Calculated properties

compound & space group & case & functional & calculated band-gap energy [eV] & lab value \\
\hline
Cr2Ru3Al & P-3m1 & - & DFT-PBEsol & 0.00 & - \\
SrBeAsH & P3m1 & - & r2SCAN+D3(BJ)-ATM & 1.88 & - \\
In$_{6}$P$_{3}$NSb$_{2}$ & #156 & - & hybrid DFT (HSE06) & 0.00 & - \\
ilmenite nickel titanium oxide & #148 & - & r2SCAN+U & 3.27 & - \\
CdSnAsP & #160 & - & hybrid DFT (HSE06) & 0.00 & - \\
Bi$_{4}$Sb$_{3}$Se & #6 & at the lattice parameters of Bi$_{4}$As$_{3}$Se & hybrid DFT (HSE06) & 0.00 & - \\
CuPtS$_{2}$ & #53 & - & DFT (r2SCAN) & 0.00 & - \\
HgAuTe$_{2}$ & #14 & - & hybrid DFT (HSE06) & 0.00 & - \\
Ni$_{5}$ZnSb & #123 & - & DFT (r2SCAN) & 0.00 & - \\
CaCu$_{2}$O$_{4}$ & #88 & - & r2SCANh & 1.90 & - \\
NbOI2 & C2/m & - & DFT (r2SCAN) & 0.94 & NbOI2 (C2): optical gap = 1.74 eV (nanostructure, 100 nm, optical absorption) \\
Sn2Zr2S7Se & P3m1 & - & HSE03 & 1.01 & - \\
WMoO6 & P-1 & - & hybrid DFT (HSE06) & 2.85 & - \\
CrNi$_{2}$Pd & #123 & - & LDA+SOC & 0.00 & - \\
Ge$_{2}$SiS$_{4}$ & #14 & - & hybrid DFT (HSE06) & 3.04 & - \\
MgHgCd2Se4 & I-42m & - & G0W0 with spin-orbit coupling & 1.77 & - \\